Computed values

Q: What does r2SCAN+rVV10 give for PbTe2 (I4/mcm)?
A: The net moment is 0.00 μB per atom.

Q: What does r2SCAN+D4 give for WOBr3 (Immm)?
A: The theoretical band gap is 0.69 eV.

Q: What does DFT (PBEsol) give for HfS (No. 187) (at the lattice parameters of TiS)?
A: The theoretical band gap is 0.00 eV.

Task: estimate the rVV10 result for PdAg (No. 123) (at the lattice parameters of PdZn) (remark: doubtful).
Answer: density of states within about 0.2 eV of the Fermi level 0.535 states/eV per atom

Task: estimate the DFT (PBE) result for HfTaRh2 (I4/mmm).
Answer: energy of formation -0.57 eV per atom

Task: estimate the r2SCAN meta-GGA result for BaFeF5 (No. 8).
Answer: volume 14.8 Å³ per atom
Experimentally, BaFeF5 (P21/c) has a volume of 15.30 Å³/atom (diffraction).

Task: estimate the DFT (PBE) result for Gd2MoO4N (P-1).
Answer: density 7.15 g/cm³, energy above competing phases 55 meV/atom and cohesive energy 6.49 eV/atom

Q: What does r2SCAN with independent particles and G0W0's gap, where absorption reaches 1 per μm give for Ba2CaSeO6 (No. 225) (remark: 0.68 eV above the gap)?
A: The photon energy at which absorption reaches 1 per μm is 5.61 eV.